First-principles data

IrRh (space group No. 166) by PBEsol => lowest optical phonon at the zone centre (negative if imaginary) 132.0 cm⁻¹, mean linear thermal expansion coefficient at 300 K 6.762 10⁻⁶/K, thermal expansion coefficient across the c axis at 300 K 6.319 10⁻⁶/K, thermal expansion coefficient along the c axis at 300 K 7.649 10⁻⁶/K, mean Grüneisen parameter at 300 K 2.382, heat capacity at constant pressure at 300 K 49.54 J/(mol K)
InTe (space group Fm-3m) by r2SCAN => mean linear thermal expansion coefficient at 300 K 22.19 10⁻⁶/K, mean Grüneisen parameter at 300 K 2.244, heat capacity at constant pressure at 300 K 52.08 J/(mol K), entropy at 298.15 K 101.14 J/(mol K) [experiment: InTe (I4/mcm): heat capacity 50.68 J/(mol K) (298.15 K, adiabatic calorimetry), standard entropy 102 J/(mol K) (298.15 K, adiabatic calorimetry)]
TiZnGa2 (space group P4/mmm) by r2SCAN => energy above hull 0.0 meV/atom, cohesive energy 3.37 eV/atom, states at Fermi level 0.26 per eV per atom, unenhanced Sommerfeld coefficient 2.48 mJ/(mol K²), density 7.07 g/cm³
CuAgIn2 (space group No. 44) by r2SCAN => energy above hull 88 meV/atom, cohesive energy 2.87 eV/atom, states at Fermi level 0.29 per eV per atom, unenhanced Sommerfeld coefficient 2.72 mJ/(mol K²), density 8.47 g/cm³